{"formula": "SrTaO2N", "sg": "Cc, no. 9", "lab value": "SrTaO2N (perovskite, I4/mcm): optical gap = 2.1 eV (powder, 298 K, diffuse reflectance onset); SrTaO2N (tetragonal perovskite, I4/mcm): band gap = 2.1 eV (powder, diffuse reflectance)", "xc": "HSE06 hybrid DFT", "computed least direct gap [eV]": 2.32, "computed band gap with spin-orbit coupling [eV]": 2.24, "computed least direct gap with spin-orbit coupling [eV]": 2.24}
{"formula": "RbNpMoO6", "sg": "C2/m", "xc": "HSE06 hybrid DFT", "computed least direct gap [eV]": 0.32}
{"formula": "Ag2Co3F8 (silver cobalt fluoride)", "sg": "C2/m, no. 12", "xc": "HSE06 hybrid DFT", "computed least direct gap [eV]": 3.29}
{"formula": "C9H3F5O2", "sg": "P-1, no. 2", "xc": "HSE06 hybrid DFT", "computed least direct gap [eV]": 3.64, "computed band gap with spin-orbit coupling [eV]": 3.60}